Q: What does DFT-r2SCAN give for MnPtZn (space group P-62m)?
A: The energy above hull (E_hull) is 29 meV per atom, the atomization energy per atom is 4.01 eV atom⁻¹, the N(E_F) is 0.41 per eV per atom, the γ_bare is 2.91 mJ/(mol K²), the crystal density is 11.83 g/cm^3 and the E_form (SOC) is -0.537 eV atom⁻¹.

Q: What does DFT-r2SCAN give for AuNi5Te8 (space group #216)?
A: The energy above hull (E_hull) is 21 meV per atom, the atomization energy per atom is 3.39 eV atom⁻¹, the N(E_F) is 0.54 per eV per atom, the γ_bare is 17.8 mJ/(mol K²), the crystal density is 7.84 g/cm^3 and the E_form (SOC) is -0.182 eV atom⁻¹.

Q: What does r²SCAN, harmonic, at constant volume give for LiTi2N3 (space group Immm)?
A: The harmonic heat capacity C_V at 298 K (r2SCAN) is 107.4 J/(mol K).

Q: What does DFT-r2SCAN give for Mn4ZnO8 (space group #166)?
A: The energy above hull (E_hull) is 101 meV per atom, the atomization energy per atom is 4.75 eV atom⁻¹, the N(E_F) is 0.17 per eV per atom, the γ_bare is 5.1 mJ/(mol K²) and the crystal density is 4.77 g/cm^3.

Task: estimate the DFT-r2SCAN result for Ca12Ni6Ga (space group Im-3).
Answer: energy above hull (E_hull) 92 meV per atom, atomization energy per atom 2.99 eV atom⁻¹, N(E_F) 0.49 per eV per atom, γ_bare 21.8 mJ/(mol K²) and crystal density 2.98 g/cm^3

Q: What does r²SCAN+rVV10 give for amorphous silicon boron oxide (Si0.77B0.23O1.885) (remark: a learned potential made the glass)?
A: The S_vib(300 K) is 1.67 k_B per atom and the ZPE is 110 meV per atom.

Q: What does DFT-r2SCAN give for RuNiCoTa (space group #47)?
A: The energy above hull (E_hull) is 31 meV per atom, the atomization energy per atom is 6.16 eV atom⁻¹, the N(E_F) is 0.53 per eV per atom, the γ_bare is 5.00 mJ/(mol K²), the crystal density is 12.78 g/cm^3 and the E_form (SOC) is -0.256 eV atom⁻¹.

Task: estimate the PBEsol+DMFT result for TiSb3P (space group #6) (+3% uniaxial strain along [010]).
Answer: γ 10.730 mJ/(mol K²)

Q: What does PBEsol+DMFT give for AuNiTe (space group #216)?
A: The γ is 4.755 mJ/(mol K²).

Task: estimate the DFT-r2SCAN result for Zn9Rh2Y3 (space group #71).
Answer: energy above hull (E_hull) 32 meV per atom, atomization energy per atom 3.10 eV atom⁻¹, N(E_F) 0.56 per eV per atom, γ_bare 18.5 mJ/(mol K²) and crystal density 7.31 g/cm^3

Q: What does r²SCAN+rVV10 give for amorphous Hf54Si24Ti11Zr11 oxide (remark: a learned potential made the glass)?
A: The S_vib(300 K) is 2.18 k_B per atom and the ZPE is 77.5 meV per atom.

Q: What does DFT-r2SCAN give for Sn4In3AgBa2 (space group #115)?
A: The energy above hull (E_hull) is 41 meV per atom, the atomization energy per atom is 3.15 eV atom⁻¹, the N(E_F) is 0.32 per eV per atom, the γ_bare is 7.6 mJ/(mol K²), the crystal density is 6.57 g/cm^3 and the E_form (SOC) is -0.431 eV atom⁻¹.

Q: What does DFT-r2SCAN give for NdCe3La4N8 (space group #166)?
A: The energy above hull (E_hull) is 3 meV per atom, the N(E_F) is 0.56 per eV per atom, the γ_bare is 21.3 mJ/(mol K²), the crystal density is 7.34 g/cm^3 and the net magnetic moment excluding Nd 4f moments is 0.00 μB per formula unit.

Task: estimate the DFT-r2SCAN result for Sr2Pt4Zn5 (space group Fmmm).
Answer: energy above hull (E_hull) 49 meV per atom, atomization energy per atom 3.74 eV atom⁻¹, N(E_F) 0.22 per eV per atom, γ_bare 5.6 mJ/(mol K²), crystal density 9.95 g/cm^3 and E_form (SOC) -0.644 eV atom⁻¹

Q: What does DFT-r2SCAN give for Ga5FeLa3 (space group #189)?
A: The energy above hull (E_hull) is 183 meV per atom, the atomization energy per atom is 3.92 eV atom⁻¹, the N(E_F) is 0.48 per eV per atom, the γ_bare is 10.26 mJ/(mol K²) and the crystal density is 6.73 g/cm^3.

Task: estimate the r²SCAN+rVV10 result for K4ZrTe4 (space group P42/nmc).
Answer: constant-volume heat capacity at 50 K 129.6 J/(mol K), constant-volume heat capacity at 100 K 185.4 J/(mol K), constant-volume heat capacity at 200 K 212.4 J/(mol K), constant-volume heat capacity at 298 K 218.7 J/(mol K), constant-volume heat capacity at 600 K 223.2 J/(mol K) and constant-volume heat capacity at 1000 K 224.1 J/(mol K)

Q: What does PBEsol+DMFT give for Pd3Cu3V2 (space group #21) (remark: not the ground state)?
A: The γ is 75.448 mJ/(mol K²).

Q: What does DFT-r2SCAN give for GaAuCu (space group #107)?
A: The energy above hull (E_hull) is 63 meV per atom, the atomization energy per atom is 3.48 eV atom⁻¹, the N(E_F) is 0.26 per eV per atom, the γ_bare is 1.83 mJ/(mol K²), the crystal density is 12.23 g/cm^3 and the E_form (SOC) is -0.102 eV atom⁻¹.

Q: What does DFT-r2SCAN give for AuAg2Sr2 (space group #12)?
A: The energy above hull (E_hull) is 39 meV per atom, the atomization energy per atom is 3.01 eV atom⁻¹, the N(E_F) is 0.44 per eV per atom, the γ_bare is 5.20 mJ/(mol K²), the crystal density is 7.02 g/cm^3 and the E_form (SOC) is -0.461 eV atom⁻¹.

Q: What does r²SCAN+U give for Co2CuAgF8 (space group #65)?
A: The energy above hull (E_hull) is 33 meV per atom, the N(E_F) is 0.32 per eV per atom, the γ_bare is 9.1 mJ/(mol K²) and the crystal density is 4.97 g/cm^3.

Q: What does DFT-r2SCAN give for Sc3O2Se2 (space group C2/m)?
A: The energy above hull (E_hull) is 78 meV per atom, the atomization energy per atom is 6.04 eV atom⁻¹, the N(E_F) is 0.49 per eV per atom, the γ_bare is 8.12 mJ/(mol K²) and the crystal density is 4.51 g/cm^3.

Q: What does PET-OMAD-S (machine-learned potential) give for TaMo2W (space group #123)?
A: The lowest ω_opt(Γ) (< 0 if imaginary) is 108.6 cm-1, the directionally averaged linear coefficient of thermal expansion (CTE) at 300 K is 5.470 ppm/°C, the linear thermal expansivity normal to the c-axis at 300 K is 5.401 ppm/°C, the α_c at 300 K is 5.609 ppm/°C, the Grüneisen γ(300 K) is 1.659 and the Cp (300 K) is 94.60 J/(mol K).

Q: What does PBEsol, quasi-harmonic to first order, at constant pressure, with the electrons' part, if any give for calcite lutetium orthoborate (LuBO3) (space group #167)?
A: The molar heat capacity C_p at 300 K using the PBEsol functional is 83.0 J/(mol K).

Q: What does DFT-r2SCAN give for In4Au2Ca3 (space group #12)?
A: The energy above hull (E_hull) is 26 meV per atom, the atomization energy per atom is 3.20 eV atom⁻¹, the N(E_F) is 0.41 per eV per atom, the γ_bare is 8.64 mJ/(mol K²), the crystal density is 7.11 g/cm^3 and the E_form (SOC) is -0.691 eV atom⁻¹.

Task: estimate the DFT-r2SCAN result for Pb2AgCsF8 (space group #10).
Answer: energy above hull (E_hull) 99 meV per atom, atomization energy per atom 3.55 eV atom⁻¹, N(E_F) 0.16 per eV per atom, γ_bare 4.4 mJ/(mol K²), crystal density 5.43 g/cm^3 and E_form (SOC) -2.139 eV atom⁻¹

Task: estimate the DFT-r2SCAN result for GaPd3Sr3 (space group #12).
Answer: energy above hull (E_hull) 30 meV per atom, atomization energy per atom 3.58 eV atom⁻¹, N(E_F) 0.42 per eV per atom, γ_bare 7.00 mJ/(mol K²) and crystal density 6.04 g/cm^3

Task: estimate the r²SCAN+rVV10 result for In2Rb2As2O (space group #12).
Answer: constant-volume heat capacity at 50 K 77.0 J/(mol K), constant-volume heat capacity at 100 K 128.1 J/(mol K), constant-volume heat capacity at 200 K 156.8 J/(mol K), constant-volume heat capacity at 298 K 165.2 J/(mol K), constant-volume heat capacity at 600 K 172.2 J/(mol K) and constant-volume heat capacity at 1000 K 173.6 J/(mol K)

Q: What does r²SCAN+U give for CoZnF4 (space group #14)?
A: The phonon contribution to the entropy (T = 50 K) is 9.0 J/(mol K), the phonon contribution to the entropy (T = 100 K) is 36.6 J/(mol K), the phonon contribution to the entropy (T = 200 K) is 97.2 J/(mol K), the phonon contribution to the entropy (T = 298 K) is 145.2 J/(mol K), the phonon contribution to the entropy (T = 600 K) is 241.2 J/(mol K) and the phonon contribution to the entropy (T = 1000 K) is 315.6 J/(mol K).

Task: estimate the DFT-r2SCAN result for Fe6Mn6Zr (space group #8).
Answer: energy above hull (E_hull) 71 meV per atom, atomization energy per atom 4.06 eV atom⁻¹, N(E_F) 0.52 per eV per atom, γ_bare 16.0 mJ/(mol K²) and crystal density 7.07 g/cm^3

Q: What does DFT-r2SCAN give for Sn2Pd3Ca (space group #191)?
A: The energy above hull (E_hull) is 56 meV per atom, the atomization energy per atom is 4.13 eV atom⁻¹, the N(E_F) is 0.47 per eV per atom, the γ_bare is 6.66 mJ/(mol K²), the crystal density is 7.97 g/cm^3 and the E_form (SOC) is -0.642 eV atom⁻¹.

Q: What does DFT-PBEsol give for cobalt monotelluride (CoTe) (space group #194)?
A: The lowest ω_opt(Γ) (< 0 if imaginary) is 107.3 cm-1, the directionally averaged linear coefficient of thermal expansion (CTE) at 300 K is 13.06 ppm/°C, the linear thermal expansivity normal to the c-axis at 300 K is 15.10 ppm/°C, the α_c at 300 K is 8.972 ppm/°C, the Grüneisen γ(300 K) is 2.189 and the Cp (300 K) is 50.04 J/(mol K).

Q: What does first-order quasi-harmonic phonons in HSE06 (with r²SCAN's k-mesh correction) give for thortveitite (scandium pyrosilicate) (Sc2Si2O7) (space group #12)?
A: The α_L (directional avg., 300 K, HSE06) is 2.8 ppm/°C, the mean linear thermal expansion coefficient from 300 to 1000 K calculated with HSE06 is 4.2 ppm/°C, the thermodynamic Grüneisen parameter at 300 K calculated with the HSE06 hybrid functional is 0.60, the rate of pressure rise with temperature at constant volume (HSE06, 300 K) is 1.41 MPa/K, the HSE06-calculated bulk modulus in the Reuss approximation at T = 300 K is 168.7 GPa and the C_p(300 K) from HSE06 is 183 J/(mol K).
Measurements on it find a linear thermal expansion coefficient of 5.4 10⁻⁶/K (polycrystal, 295 to 1523 K, dilatometry up to 1250 °C).